DFT results

According to r²SCAN, PtNb (space group P4/mmm) (remark: metallic, and in good metals electrons carry most of the heat) has a Wiedemann–Franz estimate of κ$_{e}$ at T = 300 K of 75 W/mK, a B/G of 2.02, a longitudinal wave speed c$_{L}$ of 5.29 km/s, a shear wave velocity of 2.89 km/s, a mean sound speed of 3.22 km/s, a characteristic Debye temperature Θ of 379 K and a minimal lattice thermal conductivity (k$_{min}$) of 0.96 W/mK. When unstrained CaAl2S4 (Fddd) is measured, the band gap is 4.63 eV (single crystal, 300 K, optical energy gap). According to DD-PBE0, calcium thioaluminate (space group R$\bar{3}$m) (under +1.5% shear between [1$\bar{1}$00] and [0001]) has a theoretical lowest direct band-gap energy E$_{dir}$ of 3.289 eV. At the r2SCAN + SOC level, CdCu$_{2}$SiTe$_{2}$Se$_{2}$ (space group Fmm2) shows a Δ$_{SO}$ of 0.30 eV, a valence-band spin-splitting energy of 5 meV, a valence-band spin-splitting strength α$_{v}$ of 0.44 eV Å, a SOC-induced conduction-band spin splitting of 8 meV and a spin-splitting parameter α of the conduction band of 0.52 eV Å. According to r2SCAN+U, URb$_{2}$Cl$_{5}$ (space group Pnma) has a per-atom electron population of the occupied Rb(4p) states of 6.0, a Rb 4p-band center vs. VBM (occupied states) of -11.16 eV, a per-atom electron population of the occupied U(6d) states of 1.6, a per-atom electron population of the occupied U(5f) states of 3.2, a U 5f-band center vs. VBM (occupied states) of -0.13 eV and a per-atom electron population of the occupied Cl(3p) states of 5.5. According to r²SCAN, Al$_{3}$La$_{2}$Ge (space group Pmm2) has a per-atom electron population of the occupied La(5d) states of 2.2, a band center ε_5d − E$_{F}$ of occupied La states of -1.72 eV, a per-atom electron population of the occupied La(4f) states of 0.1, a band center ε_4f − E$_{F}$ of occupied La states of -1.64 eV, a per-atom electron population of the occupied Al(3p) states of 2.2 and a band center ε_3p − E$_{F}$ of occupied Al states of -2.36 eV. According to r²SCAN, D019 InNi$_{3}$ has a Ni root mean square displacement (1D RMSD) at 0 K of 0.042 Å and an In root mean square displacement (1D RMSD) at 0 K of 0.034 Å. At the GGA-PBEsol level, Al$_{2}$MnTi (space group P4/mmm) shows an electron-phonon resistivity at 300 K of 20.0 μΩ-cm. At the DFT-LDA level, a (110)-oriented surface of Pd$_{3}$V$_{2}$ (space group I4/mmm) (7.6 Å thick film) shows a theoretical band-gap energy of 0.00 eV. According to r2SCAN+rVV10, a random solid solution of Sn$_{x}$Hf$_{1-x}$Se$_{2}$ (x = 0.741) (space group P$\bar{3}$m1) has a mean separation between nearest-neighbor tin and selenium atoms of 2.71 Å and a mean separation between nearest-neighbor hafnium and selenium atoms of 2.69 Å. According to rVV10, TeSe$_{2}$ (space group C2/m) has a lowest ω$_{opt}$(Γ) (< 0 if imaginary) of -73.95 cm^-1. At the r²SCAN level, Zn$_{2}$AgTa (space group P4/mmm) shows a NN Ag–Zn separation of 2.76 Å and a NN Ta–Zn separation of 2.81 Å. According to DD-RSH-CAM, an oxygen-site vacancy in V$_{2}$Nb$_{2}$SrO$_{11}$ (space group Cm) (Wyckoff position 4b at (0.47, 0.26, 0.74)) (remark: further charges may be stable; By its imaginary polar vibration the perfect crystal would distort at 0 K, and these numbers are for the undistorted form) has a (+2/+1) CTL above the VBM of 3.01 eV. At the r2SCAN+rVV10 level, magnesium germanium arsenide (001) on an indium phosphide (100) substrate (remark: not checked against measurements) shows a VBM of MgGeAs$_{2}$ relative to InP of 0.19 eV and a CBM of MgGeAs$_{2}$ relative to InP of 0.36 eV. At the r²SCAN level, YZr (space group Pbcm) shows a theoretical band-gap energy of 0.00 eV. According to r²SCAN, beta-silver gallate (remark: By 300 K the gap moves by over half of itself, which is too much for a theory of second order) has a Fröhlich-model mass m* of valence-band holes of 7.6 m₀ and an electron effective mass in the Fröhlich model of 0.24 m₀. According to r²SCAN, FeCo$_{2}$S$_{4}$ (space group P4$_{1}$22) has a formation enthalpy of -0.49 eV per atom.